| compound | space group | system | method | remark | result | measured |
|---|---|---|---|---|---|---|
| CuAu-ordered InGaSb2 | P-4m2, no. 115 | -1% uniaxial strain along [110] | PBEsol | - | mean lateral strain ε_lat 0.354 % | - |
| 2H-carborundum | P63mc, no. 186 | +1.5% biaxial strain in the (0001) plane | HSE06@PBE | - | calculated bandgap energy 3.33 eV | unstrained SiC (2H, P63mc): band gap 3.2 eV |
| Cu6P2S | I4/mmm, no. 139 | - | r2SCAN, quasi-harmonic to first order | - | mean linear thermal expansion coefficient at 300 K from r2SCAN 21.2 10⁻⁶/K; thermodynamic Gruneisen parameter γth at T = 300 K from the r2SCAN meta-GGA 2.55; r2SCAN thermal pressure coefficient at 300 K 7.21 MPa/K | - |
| NaTa2H7 | Cmcm, no. 63 | - | PBE | - | mass density 8.02 g/cm^3; decomposition energy ΔEd (compound minus competing phases) -59 meV atom⁻¹; crystal binding energy relative to isolated atoms 3.48 eV per atom; total DOS at the Fermi energy 0.19 per eV per atom | - |
| CsCl-type thallous chloride | - | - | r2SCAN+rVV10 | - | net magnetization 0.00 μ_B/atom | - |
| WGeV | I4mm, no. 107 | - | r2SCAN | - | elastic Debye temperature θD 357.5 K | - |
| caesium silver antimony chloride double perovskite | Fm-3m, no. 225 | - | optB88-vdW | - | atomic volume 31.1 Å3/atom | volume 30.32 Å³/atom (213 K, diffraction) |
| Cs2GeSbAs | Pbam, no. 55 | - | r2SCAN+rVV10 | - | net magnetization 0.00 μ_B/atom | - |
| NaCl-type scandium monoantimonide | - | - | PBEsol | without LO-TO splitting | highest-frequency Γ mode without LO–TO splitting 221 1/cm | - |
| ZrWN | P3m1 | - | PET-MAD-S 1.6 (machine-learned potential) | - | atomic volume 13.9 Å3/atom | - |
| BaSr4O5 | I4/m, no. 87 | - | HSEsol | - | calculated smallest direct gap 3.88 eV; mass density 5.42 g/cm^3; decomposition energy ΔEd (compound minus competing phases) 19 meV atom⁻¹ | - |
| aluminium phosphide | - | atomically thin sheet | HSE06@PBE | - | calculated bandgap energy 3.19 eV | - |
| Cd3Si6P8 | P4332, no. 212 | - | r2SCAN+rVV10 | without LO-TO splitting | highest-frequency Γ mode without LO–TO splitting 525 1/cm | - |
| Si10O19 | P1, no. 1 | - | r2SCAN | - | calculated smallest direct gap 4.97 eV | - |
| TlInF4 | P4/mmm, no. 123 | - | HSE06 | - | calculated smallest direct gap 5.92 eV | - |
| rutile stannic oxide | P42/mnm, no. 136 | at 6 GPa | PBEsol | - | calculated bandgap energy 1.19 eV | SnO2 (P42/mnm) at ambient pressure: band gap 3.5 eV (approximate) |